Calculated properties

CsSnBr3 in I4/mcm
functional: DFT-LDA
remark: without LO-TO splitting
highest Γ-point phonon frequency: 159 1/cm

W2TiSiC4 in P3m1, +2% (0001) biaxial strain, out-of-plane dimension fixed
functional: PET-MAD-S 1.6 (machine-learned potential)
remark: without LO-TO splitting
highest Γ-point phonon frequency: 737 1/cm

Ba2CuO2F in R-3m
functional: PET-OMAD-S (machine-learned potential)
remark: without LO-TO splitting
highest Γ-point phonon frequency: 642 1/cm

cesium hydrogen sulfate in P2_1/m
functional: r2SCAN meta-GGA
remark: has imaginary modes; without LO-TO splitting
highest Γ-point phonon frequency: 1544 1/cm

CaZnP in C2/m, +3% [010] uniaxial strain
functional: DFT (PBEsol)
remark: without LO-TO splitting
highest Γ-point phonon frequency: 285 1/cm

RhPt5 in C2/m, +1.2% [100] uniaxial strain
functional: DFT (PBEsol)
remark: without LO-TO splitting
highest Γ-point phonon frequency: 211 1/cm

TiCuSi2 in P4/nmm
functional: r2SCAN meta-GGA
remark: without LO-TO splitting
highest Γ-point phonon frequency: 371 1/cm

r-boron nitride in R3m, pressure: 3 GPa
functional: rev-vdW-DF2
remark: without LO-TO splitting
highest Γ-point phonon frequency: 1359 1/cm
experiment: BN (rhombohedral, ABC stacking, R3m) at ambient pressure: highest zone-centre phonon 1366 cm⁻¹ (powder, Raman spectroscopy)

TiNbZn2 in P4/mmm, +2% [100] uniaxial strain, lateral dimensions fixed
functional: HSE12
remark: without LO-TO splitting
highest Γ-point phonon frequency: 283 1/cm

ScAgPdIn in I-4m2, on the lattice of ScIrPdIn
functional: DFT (PBEsol)
remark: without LO-TO splitting
highest Γ-point phonon frequency: 252 1/cm

half-Heusler MnPtSn in F-43m
functional: r2SCAN meta-GGA
remark: without LO-TO splitting
highest Γ-point phonon frequency: 177 1/cm

BaSrCa2O2Te2 in P3m1, (0001)-plane biaxial strain: +1.2%
functional: DFT (PBEsol)
remark: without LO-TO splitting
highest Γ-point phonon frequency: 544 1/cm